DFT-r2SCAN gives La6PdAu (space group I4/mmm) a mean atoms-in-molecules (AIM) charge on La of 0.50 e, a mean atoms-in-molecules (AIM) charge on Pd of -1.49 e and a mean atoms-in-molecules (AIM) charge on Au of -1.53 e. DFT-HSE06 predicts that C16H18N4O2 (space group P-1) has a calculated band-gap energy of 4.65 eV. DFT-r2SCAN predicts that Mg2BiN (space group R-3m) (remark: metallic, and in good metals electrons carry most of the heat) has a Pugh's ductility index (B/G) of 1.99, a v_l of 4.45 km s⁻¹, a shear wave velocity of 2.44 km s⁻¹, a mean sound velocity v_m of 2.72 km s⁻¹, a Debye temperature (Θ_D) of 312 K and a lower limit of lattice thermal conductivity of 0.77 W/(m K). DFT-r2SCAN predicts that the 99Ru Mössbauer spectrum of La2Ru3B5 (space group C2) has an average Mössbauer isomer shift (IS) referenced to ruthenium metal of -0.05 mm/s. DFT-r2SCAN gives the H interstitial next to an Al-on-Mg substitution in magnesium oxide a metastable charge-state transition level (2+/+) referenced to the VBM of 4.11 eV and a metastable charge-state transition level (+/0) referenced to the VBM of 2.90 eV. DFT-r2SCAN predicts that amorphous Ti47Zr27Al26 (remark: a learned potential made the glass; some cells are partly ordered; not converged) has a thermopower S at T = 300 K of 2.2 uV/K. r2SCAN+rVV10 gives AmSe2I2 (space group P-1) a normalized first moment of the occupied I 5p projected density of states about E_F of -1.95 eV. DFT-r2SCAN gives NiPaU2S5 (space group Cmc21) a modulus of the Pa atomic spin moment with SO coupling of 0.68 μB, a modulus of the U atomic spin moment with SO coupling of 2.33 μB and a net spin moment μ_S from a spin-orbit calculation of 6.38 μB per formula unit. PET-OMat-S (machine-learned potential) gives Ir4Au5 (space group I4/mmm) a min. optical phonon freq. at Γ (imag. as negative) of -58.05 cm^-1. DFT-r2SCAN gives the (110) surface of Nb5As4 (space group I4/m) an electron work function of 4.10 eV. r2SCAN+rVV10 predicts that InSnO2F (space group P4mm) has a shear modulus of 26.5 GPa, a Young's modulus of 70.3 GPa, a ν of 0.33, a theoretical density of 6.22 g/cm3, a bulk modulus (K) of 60.8 GPa and a universal anisotropy index (5G_V/G_R + K_V/K_R − 6) of 3.7. DFT-r2SCAN gives PdNi2Ga (space group P4/mmm) (-1.6% biaxial strain in the (110) plane) (remark: without LO-TO splitting) a highest Γ-point phonon frequency of 277 cm^-1. DFT-r2SCAN predicts that WNi6Ir (space group Fmmm) has an unscreened Drude ħω_p of 3.14 eV, a smallest eigenvalue of the unscreened plasma frequency tensor of 2.82 eV, a −ε_1/ε_2 at 633 nm of 0.28, a solar absorptivity of the opaque material of 30 %, a visible light transmission (VLT) through a 10 nm film of 13 % and an energy width ΔE of the hyperbolic window of 0.00 eV. HSE06+SOC gives CB electrons in PtGeS3 (space group C2/m) a (PF/τ)_max (600 K) of 23 ×10¹⁰ W/(m K² s). When CdCr2Se4 (Fd-3m) is measured, the volume is 22.12 Å³/atom (diffraction). DFT-PBE gives spinel CdCr2Se4 (space group Fd-3m) a volume per atom of 22.9 Å^3/atom. DFT-HSE06 predicts that Tl2HfI5Cl (space group I4mm) has a calculated direct band gap of 2.55 eV, a calculated fundamental gap including spin–orbit effects of 2.29 eV and a calculated E_g^dir (with SOC) of 2.29 eV.